## Ru4TiZrCr2Sr2Ba4K2O24 [C2/m]
DFT (r2SCAN) results
formation energy: -2.4 eV per atom

## PdNbTiHf [P4mm]
SevenNet-0 (machine-learned potential) results
remark: doubtful: it relaxed to a cell whose proportions differ from the given one's by over 8%
formation energy: -0.4 eV per atom

## HfRbF5 [Cmce]
DFT (r2SCAN) results
formation energy: -3.9 eV per atom

## KRb2H3 [Immm]
r2SCAN+rVV10 results
formation energy: -0.3 eV per atom

## lacunar spinel GaTi4S8
DFT (r2SCAN) results
formation energy: -1.5 eV per atom

## Hf3TiNi6 [Amm2]
DFT-PBEsol results
formation energy: -0.5 eV per atom

## Ga4LaSr2 [Immm]
DFT (r2SCAN) results
formation energy: -0.6 eV per atom

## TaLi6CsO6 [R-3m]
DFT (r2SCAN) results
formation energy: -2.3 eV per atom

## PtZrGe [Pnma]
r2SCAN+D4 results
formation energy: -1.1 eV per atom

## Sc6B8NF [P3m1]
DFT (r2SCAN) results
formation energy: -1.3 eV per atom

## AlGa2Hf [I4/mmm]
r2SCAN+SOC results
formation energy: -0.4 eV per atom

## Zn2IrMg [Fm-3m]
DFT (r2SCAN) results
formation energy: -0.3 eV per atom

## ZrTi2Al [Amm2]
DFT (r2SCAN) results
formation energy: -0.3 eV per atom

## magnesium metavanadate [P-31m]
DFT (r2SCAN) results
formation energy: -2.6 eV per atom
experiment: MgV2O6 (C2/m): formation enthalpy = -2200 kJ/mol (298 K, Kubaschewski's thermochemical tables)

## ScSi2NbO8 [I-4]
vdW-DF-C09 results
remark: doubtful: it includes the strain energy of another functional's geometry
formation energy: -3.1 eV per atom

## V8Rh [R-3]
DFT (r2SCAN) results
formation energy: -0.2 eV per atom

## VEuKSe4 [P21/m]
r2SCAN+rVV10 results
formation energy: -1.4 eV per atom

## C5H4O2N2 [P21/m]
r2SCAN+rVV10 results
formation energy: -0.3 eV per atom

## Pt2Nb [Fd-3m]
DFT (r2SCAN) results
formation energy: -0.3 eV per atom

## In2MnLiCl5 [Cmc21]
r2SCAN+U+rVV10 results
formation energy: -1.4 eV per atom

## Al2RaSb2O7 [R32]
DFT (r2SCAN) results
formation energy: -2.5 eV per atom

## La2SbS5Br [Pnma]
DFT (r2SCAN) results
formation energy: -1.6 eV per atom

## L10 TiGa [P4/mmm]
r2SCAN+rVV10 results
formation energy: -0.5 eV per atom

## Sc2Cl3 [C2/m]
r2SCAN+rVV10 results
formation energy: -2.1 eV per atom

## Heusler InPd2Zr
hybrid DFT (HSE06) results
remark: doubtful: it includes the strain energy of another functional's geometry
formation energy: -0.9 eV per atom

## SnNb4Hf2C2P3 [P-6m2]
DFT (r2SCAN) results
formation energy: -1.0 eV per atom

## In2Mg3Ba4 [C2/m]
DFT (r2SCAN) results
formation energy: -0.3 eV per atom

## MoTa4Nb [C2/m]
hybrid DFT (HSE06) results
formation energy: -0.1 eV per atom

## Cu2ScY [Fm-3m]
PET-OMat-S (machine-learned potential) results
formation energy: -0.2 eV per atom

## AsPTe3 [P2/m]
rSCAN results
remark: doubtful: it includes the strain energy of another functional's geometry
formation energy: 0.1 eV per atom

## GaTlHf4N2 [P-6m2]
PET-OMat-S (machine-learned potential) results
formation energy: -1.0 eV per atom

## GaScAg2Se4 [I-4]
WC results
formation energy: -0.7 eV per atom